Calculated properties

Crystal	Space group	System	Theory	Remark	Result	expt.
BaSe$_{2}$	C2/c	-	r2SCAN and r2SCAN+rVV10	-	electronic permittivity 6.60; ionic permittivity 4.20; refractive index 2.57; birefringence 0.991; reflectance below the gap 0.193; electronic polarisability 15.4 Å³ per formula unit	-
Ti$_{4}$Sc$_{2}$C$_{3}$	C2/m	-	DFT-r2SCAN	-	mean distance from the Ti site to its 3 nearest neighbours 2.114 Å	-
FeNiSr$_{2}$O$_{6}$	Fm$\bar{3}$m	-	r2SCAN+U	-	colour CIELAB (L*) 56; colour CIELAB (a*) -3; colour CIELAB (b*) -7; colour CIELAB (C*) 8	-
Tb₂Ti₂O₅S₂	I4/mmm	Tb on the Ti site, in the growth that favours it most	r2SCAN with HSE06 band edges	-	formation energy with Fermi level at valence band top (charge 0) 2.24 eV; formation energy with Fermi level at valence band top (charge -1) 2.25 eV	-
AlDy$_{2}$Ge$_{2}$	P4/mbm	-	DFT-r2SCAN	-	volume 20.8 Å³/atom	volume = 21.14 Å³/atom (295 K, diffraction)
KPd2F5	Pnma	-	DFT-r2SCAN	-	electrons per atom (filled shells, K 3p) 6.0; band centre from the valence band top (filled shells, K 3p) -12.44 eV; electrons per atom (filled shells, Pd 4d) 8.4; band centre from the valence band top (filled shells, Pd 4d) -2.34 eV; electrons per atom (filled shells, F 2p) 5.6; band centre from the valence band top (filled shells, F 2p) -4.87 eV	-
Fe$_{2}$TaSc	Fm$\bar{3}$m	-	DFT-r2SCAN	-	bulk modulus 116 GPa	-
Sn$_{2}$ZnBa$_{8}$	C2/m	-	DFT-r2SCAN	-	elastic constant (C11) 26.7 GPa; elastic constant (C12) 11.3 GPa; elastic constant (C13) 8.3 GPa; elastic constant (C22) 30.7 GPa; elastic constant (C23) 10.8 GPa; elastic constant (C33) 21.7 GPa	-
K3B3O4(OH)4·2H2O	Cmc21	-	r2SCAN shifted to the HSE06 gap	-	refractive index at long wavelengths 1.52; electronic permittivity 2.30; refractive index at 589 nm 1.53; birefringence at long wavelengths 0.033; birefringence at 589 nm 0.034; Abbe number 86	-
NpAg$_{2}$BaBr$_{8}$	P$\bar{1}$	-	r2SCAN+rVV10	-	net moment 0.25 μB/atom	-
SnNa$_{2}$Se$_{2}$S	C2/m	(131) facet	DFT-r2SCAN	-	surface ionization energy 5.53 eV	-
Ga$_{4}$Ca$_{2}$Ba	Immm	-	DFT-r2SCAN	-	resistivity times mean free path along worst axis 34.2 ×10⁻¹⁶ Ω m²	-
V$_{3}$TiO$_{8}$	Cm	-	DFT-r2SCAN	-	site moments (Ti) 0.05 μB	-
NpK$_{6}$O$_{6}$	R$\bar{3}$	-	r2SCAN+U	-	energy above hull 0.0 meV/atom; density 3.86 g/cm³	-
Sn3SbAs4	Cmmm	-	DFT-r2SCAN	metallic, and in good metals electrons carry most of the heat	bulk over shear modulus 1.81; longitudinal sound speed 4.29 km/s; transverse sound speed 2.42 km/s; mean sound speed 2.69 km/s; Debye temperature 278 K; minimum lattice thermal conductivity 0.61 W/(m K)	-
IrCoSr$_{3}$O$_{6}$	R$\bar{3}$c	(10$\bar{1}$1) facet, top layer O, then SrCo, from the bulk band edges	DFT-HSE06	-	surface ionization energy 4.12 eV	-